{"compound": "F6NiPd(0001) surface", "space_group": "R-3, rhombohedral", "system": "terminated by a half-occupied layer of Ni over 3 F, from the bulk band edges", "method": "HSE06 hybrid DFT", "surface ionization energy [eV]": 11.4}
{"compound": "double perovskite Ba2O6SbSm", "system": "electrons", "method": "r2SCAN + SOC", "Seebeck coefficient at 300 K (doping 1e+18 per cm³) [μV/K]": -380, "Seebeck coefficient at 300 K (doping 1e+19 per cm³) [μV/K]": -194, "Seebeck coefficient at 300 K (doping 1e+20 per cm³) [μV/K]": -97, "Seebeck coefficient at 300 K (doping 1e+21 per cm³) [μV/K]": -43}
{"compound": "gallium(III) sulfide (Ga2S3)", "space_group": "Cm, monoclinic", "system": "-0.8% uniaxial strain along [001]", "method": "MACE-MPA-0 (machine-learned potential)", "volume [Å³/atom]": 25, "observed": "unstrained Ga2S3 (Cc): volume 21.34 Å³/atom (294 K, diffraction)"}
{"compound": "AgNbS3", "space_group": "P-1, triclinic", "method": "r2SCAN+rVV10", "electron effective mass [m_e]": 0.40}
{"compound": "Bi2GeTe4(0001) [R-3m]/Te(10-10) [P3121] stack", "method": "r2SCAN+rVV10", "work of separation [J/m²]": 0.24, "shortest distance across [Å]": 3.51}
{"compound": "MnNbTe3Tl", "space_group": "P21/m, monoclinic", "method": "r2SCAN+rVV10", "electrons per atom (filled shells, Tl 6s)": 1.9, "band centre from the Fermi level (filled shells, Tl 6s) [eV]": -5.57, "electrons per atom (filled shells, Tl 6p)": 1.1, "electrons per atom (filled shells, Mn 3d)": 5.6, "band centre from the Fermi level (filled shells, Mn 3d) [eV]": -3.15, "electrons per atom (filled shells, Nb 4d)": 4.3}
{"compound": "Ga5PtU", "space_group": "P4/mmm, tetragonal", "method": "MS0", "density of states within about 0.2 eV of the Fermi level [states/eV per atom]": 0.857, "spin polarisation near the Fermi level [%]": 57.86}
{"compound": "SrCr2O4", "space_group": "Pnma", "method": "r2SCAN+U shifted to the HSE06 gap", "refractive index at long wavelengths": 2.11, "electronic permittivity": 4.43, "refractive index at 589 nm": 2.16, "birefringence at long wavelengths": 0.049, "birefringence at 589 nm": 0.051, "Abbe number": 31}
{"compound": "AsIrTe", "space_group": "P213, cubic", "system": "at 600 K", "method": "r2SCAN meta-GGA", "lattice thermal conductivity [W/(m K)]": 9.6, "isotopically pure lattice thermal conductivity [W/(m K)]": 9.8, "lattice thermal conductivity in 100 nm grains [W/(m K)]": 5.9, "lattice thermal diffusivity [mm²/s]": 4.7, "isochoric heat capacity [MJ/(m³ K)]": 2.05, "heat capacity weighted anharmonic linewidth percent of frequency": 0.49}
{"compound": "I6Li2Pd", "system": "Mg_Li center in a sheet, 1 in 8", "method": "AM05", "remark": "doubtful: a missing or small moment may come from starting with too little spin, or none", "work function [eV]": 5.4}
{"compound": "ordered Rb0.5K0.5PbSb", "space_group": "P4mm, tetragonal", "method": "vdW-DF2", "density of states within about 0.2 eV of the Fermi level [states/eV per atom]": 0.273}
{"compound": "MoCo8", "space_group": "I4/mmm", "method": "r2SCAN meta-GGA", "absorption of a small sphere in water (400 to 700 nm) [μm²/μm³]": 9.8, "absorption of a small sphere in water (700 to 1350 nm) [μm²/μm³]": 3.5}